| compound | symmetry | system | functional | remark | calculated E_gap [eV] | measured |
|---|---|---|---|---|---|---|
| Cu3ZnMn4O12 | Im-3 | - | r²SCAN+U | - | 0.12 | - |
| W | Pm-3n | - | N12-SX | - | 0.00 | band gap 0 eV (β, a metal, no gap) |
| hexagonal BaBr2 | P-62m | - | r²SCAN+D3(BJ)-ATM | - | 4.33 | - |
| FeSiO3 | C2/c | - | HSE06 hybrid DFT | - | 3.18 | - |
| SrCaNI | P-3m1 | (0001)-plane biaxial strain: -0.5% | vdW-DF-cx | - | 2.03 | - |
| Rb2Cu2TiS4 | P42/mcm | - | PBE+D3 | - | 1.63 | band gap 2.19 eV (optical absorption) |
| YCuIn | P-62m | - | HSE06 hybrid DFT | - | 0.00 | - |
| KPb2Cl5 | P21/c | - | PBE0 | it relaxed far from the starting structure | 5.35 | band gap 4.79 eV (monoclinic) |
| 3R-MoSSe | R3m | 6 GPa | HSE06+D3(BJ) | - | 0.80 | MoSSe (P3m1): optical gap 1.78 eV (film, 1 layer, 0 K, photoluminescence of the neutral exciton) |
| TiNb2MoS8 | Imm2 | at 1.5 GPa | r²SCAN+D3(BJ) | - | 0.00 | - |
| HfSnS4 | P-3m1 | - | r²SCAN+rVV10 | - | 1.37 | - |
| BeZnGe2As4 | I-4 | - | MN12-SX | - | 1.01 | - |
| BeZnSi2Sb4 | I-4 | - | HSE06 hybrid DFT | - | 1.09 | - |
| MgHgS2(010) surface | Cm | 9.4 Å thin film | HISS | doubtful: the cell's symmetry or starting geometry may have kept it from a lower structure | 2.76 | - |
| LiScCr2O8 | I-4m2 | - | HSE06 hybrid DFT | - | 3.13 | - |
| MgC2 | P42/mnm | - | evGW0@r²SCAN | - | 4.74 | - |
| AuCu2GaTe4 | Fmm2 | - | HSE06 hybrid DFT | - | 0.00 | - |
| monoclinic Ga2S3 | Cc | +3.6% biaxial strain in the (001) plane, other dimensions held | HSE06 hybrid DFT | - | 2.88 | unstrained Ga2S3 (Cc): band gap 3.2 eV |
| BaInF5 | Immm | - | HSE06 hybrid DFT | - | 7.19 | - |
| Sc2Pd2PBiO2 | P4mm | - | HSE06 hybrid DFT | - | 0.00 | - |
| YRu2GaC | Cmcm | - | GAM | - | 0.00 | - |
| C18H42N4O4 | P-1 | - | HSE06 hybrid DFT | - | 7.14 | - |
| Zn2Te3O7(TeO3) | Pnma | - | r2SCAN meta-GGA | - | 3.20 | - |
| wurtzite ZnTe | - | (10-10)-plane biaxial strain: -0.8% | DD-r²SCANH | - | 2.43 | ZnTe (P63mc): band gap 2.3 eV (nanostructure, micro-photoluminescence of single nanowires at room temperature) |